Calculated properties

compound; symmetry; system; functional; remark; result; measured
CrB-type NiZr; -; -; the RPA on formation and cohesion (on r2SCAN's orbitals); from hcp Zr; ΔEf^RPA -0.44 eV/atom; formation enthalpy = -101 kJ/mol (298 K, direct synthesis calorimetry)
CdS0.25Se0.75/CdS0.125Se0.875 on ZnSe0.125Te0.875(001); -; -; HSE06 + spin-orbit coupling; -; "ΔEc (CdS0.125Se0.875 relative to CdS0.25Se0.75) -0.013 eV; ΔEv (CdS0.25Se0.75 relative to CdS0.125Se0.875) -0.067 eV; computed band gap Eg of CdS0.25Se0.75 1.511 eV; computed band gap Eg of CdS0.125Se0.875 1.431 eV"; -
yttrium magnesium platinum germanide (Y2MgPt4Ge3); P-4m2, no. 115; -; DFT (r2SCAN); -; "interband contribution to ε2 at 0.5 eV 74; interband contribution to ε2 at 0.75 eV 41; interband contribution to ε2 at 1 eV 24; interband contribution to ε2 at 1.25 eV 19; interband contribution to ε2 at 1.5 eV 14; interband contribution to ε2 at 2 eV 10"; -
Hf4SiN2; Cmcm, no. 63; -; DFT (r2SCAN); -; "Hf 5d projected DOS at the Fermi level (states/eV per Hf atom) 0.54; Si 3p projected DOS at the Fermi level (states/eV per Si atom) 0.085; N 2p projected DOS at the Fermi level (states/eV per N atom) 0.086"; -
NaBa3Os2O9; P63/mmc; -; DFT (r2SCAN); -; "magnetic polarization J 0.16 T; spin polarisation P(EF) 100 %"; -
C10H12N8S2Zn; C2/c; -; r2SCAN+rVV10; -; "Zn-site Vzz -3.30 ×10²¹ V/m²; zinc electric field gradient (EFG) asymmetry parameter 0.40; Zn quadrupolar coupling constant CQ (absolute value) 9.73 MHz; highest ν_NQR(Zn) 2.83 MHz; S-site Vzz 20.2 ×10²¹ V/m²; sulfur electric field gradient (EFG) asymmetry parameter 0.03"; -
Ti4CuAl5; P-6m2; -; DFT-PBEsol; -; "C33 241.1 GPa; C44 81.05 GPa; Poisson's ratio (Voigt–Reuss–Hill average) 0.303; isotropic aggregate VP 6.627 km/s; polycrystalline transverse sound velocity 3.521 km/s; θD from elastic constants 468.7 K"; -
P42/nmc ZrO2(100) on Fd-3m Si(100); -; -; r2SCAN+rVV10 with HSE06 band edges; -; "ΔEv (ZrO2 relative to Si) -3.96 eV; ΔEc (ZrO2 relative to Si) 0.61 eV"; "the interface of Si with ZrO2: conduction band offset = 2 eV (ZrO2's edge is the higher, film, internal photoemission); the interface of Si with ZrO2 (amorphous): valence band offset = 3.15 eV (Si's edge is the higher, film, ultrathin evaporated ZrO2 on Si(001))"
Al0.3125Ga0.6875P0.6875Sb0.3125/GaAs heterostructure grown on GaAs(001); -; -; HSE06 + spin-orbit coupling; -; "ΔEc (GaAs relative to Al0.3125Ga0.6875P0.6875Sb0.3125) -0.244 eV; ΔEv (Al0.3125Ga0.6875P0.6875Sb0.3125 relative to GaAs) 0.044 eV; computed band gap Eg of Al0.3125Ga0.6875P0.6875Sb0.3125 1.505 eV; computed band gap Eg of GaAs 1.304 eV"; -
lithium copper titanium sulfide (Li2Cu2TiS4); I-42m, no. 121; -; DFT (r2SCAN); -; splitting of the top two valence bands 0.22 eV; -
Ba2ZrTaS6; P21/c; holes; r2SCAN + spin-orbit coupling; The undoped crystal's own electrons and holes change the coefficient by 10 μV/K or more up to 10²¹ per cm³ at 300 K, up to 10²¹ at 600 K and up to 10²¹ at 900 K, and the second set's often at heavier doping and lower temperature too. Those values, of which some even have their sign reversed, hang on the overlap, and on giving electrons and holes the same relaxation time. r2SCAN can close a real gap. HSE06 gives these bands no gap; "thermoelectric power (TEP) at 600 K with doping of 1e+18 per cubic centimetre -20 μV/K; thermoelectric power (TEP) at 600 K with doping of 1e+19 per cubic centimetre -20 μV/K; thermoelectric power (TEP) at 600 K with doping of 1e+20 per cubic centimetre -21 μV/K; thermoelectric power (TEP) at 600 K with doping of 1e+21 per cubic centimetre -26 μV/K"; -
lithium zinc fluoride (Li2ZnF4); C2/m, no. 12; -; DFT (r2SCAN); -; computed minimum direct band gap 5.89 eV; -
ReTeSe; F-43m, no. 216; -; DFT (r2SCAN); -; "modulus of rigidity (G) 49 GPa; E 123 GPa"; -
ruthenium molybdenum selenide (RuMo2Se4); P-1, no. 2; V_Mo center, 2i, frac. coords. 0.26 0.46 0.59, growth conditions minimizing the defect's E_form; r2SCAN with HSE06 band edges; further charges may be stable; formation energy for EF in the middle of the band gap 2.53 eV; -
tetragonal diplatinum silicide; -; -; DFT (r2SCAN); -; "single-axis rms displacement u_rms (Pt, 0 K) 0.029 angstrom; single-axis rms displacement u_rms (Si, 0 K) 0.046 angstrom"; -
CdGaAsS; R3m; Mg on Ga's site; r2SCAN with HSE06 band edges; -; "(0/−1) thermodynamic transition level above the valence band edge 0.04 eV; (0/−1) thermodynamic transition level below the conduction band edge 1.35 eV"; -
NiCu; P63/mmc; -; DFT (r2SCAN); -; "single-axis rms displacement u_rms (Ni, 0 K) 0.040 angstrom; single-axis rms displacement u_rms (Cu, 0 K) 0.040 angstrom"; -
manganese tin iodide (MnSnI4); C2/m, no. 12; -; hybrid DFT (HSE06); -; computed Eg (1L) 2.89 eV; -
ScHf4In5 intermetallic; P4/mmm, no. 123; -; DFT (r2SCAN); -; "average QTAIM charge of Sc 1.20 e; average QTAIM charge of Hf 0.79 e; average QTAIM charge of In -0.87 e"; -
Sc3PS2; Immm; -; DFT (r2SCAN); -; "transparency bandwidth above the lowest plasmon energy 0.00 eV; photon-energy span of the hyperbolic band 0.00 eV; C*ab 17; CIELAB lightness 46; redness (a*) 11; b* (yellowness/blueness) -13"; -
HgZn5SSe5; R3, no. 146; same cell size and shape as Cd5HgSSe5; hybrid DFT (HSE06); -; computed VBM–CBM gap 1.23 eV; -
Ca5Pt2Ga intermetallic; I4/mcm, no. 140; -; DFT (r2SCAN); -; bulk resistivity times mean free path along the axis where the product is largest 59.5 ×10⁻¹⁶ Ω m²; -
rutile tin dioxide; P4_2/mnm, no. 136; Ga_Sn-N_O pair; hybrid DFT (HSE06); -; E_bind for Ga_Sn^{-1} + N_O^{0} → (Ga_Sn–N_O)^{-1} (energy released on pairing) 0.10 eV; -
NaAuCdSiS2Se2; P1; -; r2SCAN+D3(BJ); -; harmonic mean of the directional hole effective masses 1.925 m_e; -